{"compound": "β-LiAsSe₂", "system": "As vacancy", "method": "r2SCAN with HSE06 band edges", "emission linewidth at 300 K for hole capture by the 0 charge state [eV]": 0.32}
{"compound": "KAu(SO₄)₂", "space_group": "C2/c", "method": "DFT (r2SCAN)", "pressure derivative of the band gap [meV/GPa]": -2.6, "calculated volumetric deformation potential of the energy gap [eV]": 0.06, "calculated a_V (lowest direct gap) [eV]": -0.35, "bulk modulus B [GPa]": 21.8}
{"compound": "La₂Pd₂Al", "space_group": "C2/c", "method": "DFT (r2SCAN)", "Drude plasma frequency [eV]": 2.72, "Fermi-surface rms average of v_F [×10⁵ m/s]": 3.14, "ρ_0λ product [×10⁻¹⁶ Ω m²]": 22.2, "smallest principal plasma frequency [eV]": 2.58, "maximum plasma frequency [eV]": 2.87, "product of bulk resistivity and mean free path (ρ_0λ) along the optimal axis [×10⁻¹⁶ Ω m²]": 19.5}
{"compound": "P(010) [Cmce]/GaN(110) [F4̄3m] junction", "method": "r2SCAN+rVV10", "work of separation per unit area [J/m2]": 0.961, "minimum distance across the interface d_min [Å]": 1.81, "potential step due to the interface dipole [eV]": 1.32}
{"compound": "ZnTe(111)B [F4̄3m]/CsO(010) [Immm] stack", "method": "r2SCAN+rVV10 with HSE06 band edges", "hole barrier from ZnTe into CsO [eV]": -0.532, "electron barrier from CsO into ZnTe [eV]": -1.73}
{"compound": "AgCuInGaTe₄", "space_group": "I4̄", "system": "hole transport", "method": "r2SCAN with spin–orbit coupling", "remark": "The undoped crystal's own electrons and holes change the coefficient by 10 μV/K or more up to 10¹⁸ per cm³ at 600 K and up to 10¹⁹ at 900 K, and the second set's often at heavier doping and lower temperature too. Those values, of which some even have their sign reversed, hang on the gap, and on giving electrons and holes the same relaxation time. r2SCAN usually makes a gap too narrow. HSE06 gives these bands a gap of 0.90 eV", "max. power factor/τ (T = 300 K) [×10¹⁰ W/(m K² s)]": 5.0, "max. power factor/τ (T = 600 K) [×10¹⁰ W/(m K² s)]": 16, "max. power factor/τ (T = 900 K) [×10¹⁰ W/(m K² s)]": 32}
{"compound": "WPdPt₆", "space_group": "P4/mmm", "method": "DFT (r2SCAN)", "mean Bader basin volume V_Bader of W [Å^3]": 12.2, "mean Bader basin volume V_Bader of Pd [Å^3]": 14.1, "mean Bader basin volume V_Bader of Pt [Å^3]": 15.9}
{"compound": "yttrium(III) telluride (Y₂Te₃)", "space_group": "Fddd", "system": "(001) surface, film thickness 12.9 Å", "method": "vdW-DF3-opt2", "remark": "doubtful: it includes the strain energy of another functional's geometry", "E_surf [J/m2]": 0.50}
{"compound": "AgZnAl₂", "space_group": "R3̄m", "method": "DFT (r2SCAN)", "unscreened Drude plasma energy [eV]": 7.61, "lowest of the three principal unscreened plasma energies [eV]": 5.56, "position of the lowest plasmon resonance [eV]": 13.06, "quasi-static Q_LSPR (−ε_1/ε_2) at 633 nm": 0.71, "opaque-surface solar absorptance α_sol [%]": 20, "T_vis of a 10 nm film [%]": 14}
{"compound": "Sr₂CrZrO₆", "space_group": "I4/m", "method": "r2SCAN+U", "size of the Cr NMR quadrupolar coupling C_Q [MHz]": 30.7, "max. NQR freq. (Cr) [MHz]": 15.3, "EFG tensor eigenvalue V_zz for Zr [×10²¹ V/m²]": -2.08, "Zr-site field-gradient asymmetry parameter": 0.00, "size of the Zr NMR quadrupolar coupling C_Q [MHz]": 8.87, "max. NQR freq. (Zr) [MHz]": 2.66}
{"compound": "PdAu₈Sn₂", "space_group": "Immm", "method": "DFT (r2SCAN)", "N_4d(E_F) of Pd in states/(eV·Pd atom)": 0.34, "N_5d(E_F) of Au in states/(eV·Au atom)": 0.11, "N_5s(E_F) of Sn in states/(eV·Sn atom)": 0.10, "N_5p(E_F) of Sn in states/(eV·Sn atom)": 0.48}
{"compound": "ordered Hg₀.₂₅Cd₀.₇₅Te", "space_group": "P4̄3m", "system": "Te 3d core electrons, reference: NiTe2, in space group 164", "method": "DFT (r2SCAN)", "binding energy below the valence band edge [eV]": 572.10, "core-electron binding energy shift (ΔCEBE) [eV]": -0.52, "core-level shift in the initial-state approximation [eV]": -1.31, "screening contribution to the core-level shift [eV]": 0.79}
{"compound": "Ca₃Pd₂Zn₄", "space_group": "C2/m", "method": "DFT (r2SCAN)", "absorption cross section per unit volume of a small sphere in water from 400 to 700 nm [μm²/μm³]": 31, "absorption cross section per unit volume of a small sphere in water from 700 to 1350 nm [μm²/μm³]": 5.1}
{"compound": "C8H20Br2CoN4O4", "space_group": "P21/c", "method": "r2SCAN+rVV10", "size of the Br NMR quadrupolar coupling C_Q [MHz]": 82.3, "max. NQR freq. (Br) [MHz]": 41.8}
{"compound": "LuCu₄Al₈", "space_group": "I4/mmm", "method": "DFT (r2SCAN)", "ΔH_f [eV per atom]": -0.32}
{"compound": "YRuPd₂B", "space_group": "P4/mmm", "method": "DFT (r2SCAN)", "EFG tensor eigenvalue V_zz for Y [×10²¹ V/m²]": 4.06, "Y-site field-gradient asymmetry parameter": 0.00, "EFG tensor eigenvalue V_zz for Ru [×10²¹ V/m²]": -4.79, "Ru-site field-gradient asymmetry parameter": 0.00, "size of the Ru NMR quadrupolar coupling C_Q [MHz]": 53.3, "max. NQR freq. (Ru) [MHz]": 16.0}
{"compound": "(001)-oriented double perovskite Sr₂YbSbO₆ surface", "system": "terminated by O over 2 Sr and, on the other side, terminated by 2 O over YbSb", "method": "DFT (r2SCAN)", "avg. surface energy γ_s [J/m2]": 1.25, "unoccupied surface-state depth (E_c − E_ss) [eV]": 0.37, "average isotropic surface stress (positive = tensile) [N/m]": 1.2}
{"compound": "K₄SnPbSe₂Te₂", "space_group": "Pm", "method": "DFT (r2SCAN)", "electron effective mass m* [mₑ]": 0.38}
{"compound": "AgPd₂F₆", "space_group": "C2/m", "method": "DFT (r2SCAN)", "density-of-states mass of conduction electrons [mₑ]": 0.87, "N_c at 300 K [per cm³]": 2e+19, "spacing of the two lowest conduction bands in the spin channel of the CBM [eV]": 1.23, "E_CBM(opposite spin) − E_CBM [eV]": 1.25, "effective mass of holes [mₑ]": 3.3, "m_dh* [mₑ]": 2.4}
{"compound": "Tl₂Hg₃Se₄", "space_group": "C2/c", "system": "cell and ions relaxed in r2SCAN+rVV10", "method": "an optimally tuned hybrid with spin-orbit coupling", "calculated direct gap E_g^dir [eV]": 1.94, "expt.": "optical gap = 1.57 eV (at an unstated temperature)"}
{"compound": "ordered Mg₀.₂₅Zn₀.₇₅S₀.₇₅Se₀.₂₅", "space_group": "Amm2", "system": "(001)-plane biaxial strain: -3%, cell clamped out of plane", "method": "MGGAC", "calculated E_g^dir [eV]": 3.369}
{"compound": "AlB2-type magnesium diboride", "space_group": "P6/mmm", "method": "BLYP", "remark": "the same as without the splitting, since it is a metal in BLYP", "highest phonon frequency as q → 0 including the nonanalytic term [cm^-1]": 681}
{"compound": "LiFeSe₂", "space_group": "Cm", "method": "hybrid DFT (HSE06)", "calculated band gap [eV]": 1.75}
{"compound": "Sc₅Mg₄Cu", "space_group": "P4/mmm", "method": "DFT (r2SCAN)", "ΔH_f [eV per atom]": -0.07}
{"compound": "Mg₃CuGa₃Ge₂", "space_group": "P6̄2m", "method": "DFT (r2SCAN)", "N_3d(E_F) of Cu in states/(eV·Cu atom)": 0.086, "N_4s(E_F) of Ga in states/(eV·Ga atom)": 0.10, "N_4p(E_F) of Ga in states/(eV·Ga atom)": 0.21, "N_4s(E_F) of Ge in states/(eV·Ge atom)": 0.027, "N_4p(E_F) of Ge in states/(eV·Ge atom)": 0.33}
{"compound": "IrPtZn₄Ge₂", "space_group": "P6̄m2", "method": "DFT (r2SCAN)", "interband ε_2 at 0.5 eV": 42, "interband ε_2 at 0.75 eV": 26, "interband ε_2 at 1 eV": 17, "interband ε_2 at 1.25 eV": 21, "interband ε_2 at 1.5 eV": 18, "interband ε_2 at 2 eV": 18}
{"compound": "Ba2LaAu6", "space_group": "P6/mmm", "method": "DFT (r2SCAN)", "worst-axis resistivity scaling figure of merit ρ_0 × λ [×10⁻¹⁶ Ω m²]": 32.4}
{"compound": "La₆CN₂", "space_group": "C2/m", "method": "r2SCAN+rVV10", "remark": "metallic, and in good metals electrons carry most of the heat", "K/μ": 3.23, "longitudinal sound velocity [km/s]": 3.17, "shear-wave speed c_s [km/s]": 1.49, "average sound speed v_avg [km/s]": 1.67, "θ_Debye [K]": 167, "minimum lattice contribution to the thermal conductivity [W/(m K)]": 0.39}
{"compound": "Tl₆SeS₂", "space_group": "P31m", "method": "r2SCAN+rVV10", "rigidity modulus [GPa]": 10.1, "Young modulus [GPa]": 26.3, "Poisson ratio": 0.31, "calculated density [g/cm3]": 8.58, "bulk modulus B [GPa]": 22.4, "universal anisotropy index A^U": 2.0}
{"compound": "ordered Al₂S₂Te₀.₅Se₀.₅", "space_group": "Imm2", "method": "DD-r2SCANH", "calculated band gap [eV]": 4.25}
{"compound": "Pd₂B(010) [Pnnm]/InGaSb₂(112) [P4̄m2] [zincblende (110)] junction", "method": "r2SCAN+rVV10", "remark": "this method failed a lab check: work of separation", "work of separation per unit area [J/m2]": 1.58}
{"compound": "a-HfO₂ with a crystalline WAlC₂ overlayer, interfacial oxygen 4.5 nm⁻²", "method": "r2SCAN with HSE06 band edges", "remark": "a learned potential made the glass; doubtful", "p-type Schottky barrier height [eV]": 4.125}